First-principles data

| Crystal | Space group | Case | experimental value | Functional | Remark | Calculated smallest direct gap [eV] |
|---|---|---|---|---|---|---|
| monoclinic Ge1 S1 Se1 Sn1 | Pm | - | - | HSE06@PBE | - | 1.591 |
| monoclinic Al3 Ga1 O6 | Cm | - | Al3 Ga1 O6 (alloy, R-3c): band gap 7.88 eV (film, XPS energy-loss onset) | HSE06@PBE | - | 5.844 |
| cubic As1 Li1 Mg1 | F-43m | - | - | GW (G₀W₀@PBE) | - | 2.670 |
| beta-SrBr2 | - | - | - | GW (G₀W₀@PBEsol) | - | 6.661 |
| zinc blende MgS | - | - | - | GW (G₀W₀@LDA) | - | 5.013 |
| monoclinic S1 Se1 Sn2 | P21/m | two-dimensional (2D) nanosheet, layer number N = 1 | - | HSE06@PBE | - | 1.464 |
| Li3As | P63/mmc | +1% uniaxial strain along [0001] | - | B3LYP | - | 3.083 |
| marcasite-type FeSe2 | - | - | - | PBE0 | doubtful: the step to a band edge, which was taken from another method's bands, may not hold here | 2.757 |
| B3 ZnO | - | - | band gap 3.27 eV (zinc blende) | DFT (PBEsol) | - | 0.579 |
| monoclinic Cl2 Ge1 P2 Zn2 | C2 | - | - | HSE06@PBE | - | 0.939 |
| pyrite-type RuSe2 | - | at a pressure of 6 GPa | - | HSE06@PBE | - | 1.104 |
| alpha-GeTe | - | at a pressure of 0.5 GPa | - | SCAN | - | 0.492 |
| trigonal Cd1 Mg1 Te2 | P3m1 | - | - | WC | - | 1.258 |
| rhombohedral Ga1 In1 N2 | R-3m | biaxial ε_∥ = -2%, (0001) plane | In0.5Ga0.5N (alloy, wurtzite, P63mc): band gap 1.75 eV (film, 295 K, optical absorption) | PBE+D3(BJ) | - | 0.725 |
| chalcopyrite AgGaTe2 | - | - | band gap 1.15 eV | LAK | - | 0.973 |
| trigonal As2 Mg2 Sr1 | P-3m1 | - | - | GLLB-SC | - | 3.108 |
| trigonal Cd1 Mg1 O3 Zn1 | P3m1 | biaxial ε_∥ = -2%, (0001) plane | - | rSCAN | - | 1.690 |
| LiAlTe2 | I-42d | - | - | DFT (PBEsol) | - | 2.240 |
| tetragonal Hg1 S1 Se2 Zn2 | I-4m2 | - | - | DFT (PBEsol) | - | 0.371 |
| wurtzite AlN | P63mc | +2.4% biaxial strain in the (0001) plane | unstrained AlN (2H, P63mc): band gap 6.05 eV (direct) | WC | - | 3.693 |
| ScAlN2 | P3m1 | - | - | DFT (PBEsol) | - | 3.218 |
| tetragonal Ge3 Si1 | P-4m2 | biaxial ε_∥ = -2%, (001) plane | - | GLLB-SC | - | 0.923 |
| Mo1 Se1 Te1 | - | two-dimensional (2D) nanosheet, bilayer, 180° twist, Te on top of Mo | - | HSE06@PBE | - | 1.424 |
| rhombohedral Bi1 Sb7 Te12 | R3m | (0001) biaxial strain, ε_∥ = +2%, ε_⊥ = 0 | - | r2SCAN+rVV10 | doubtful: the gap is so narrow that the bands may be crossed or inverted | 0.070 |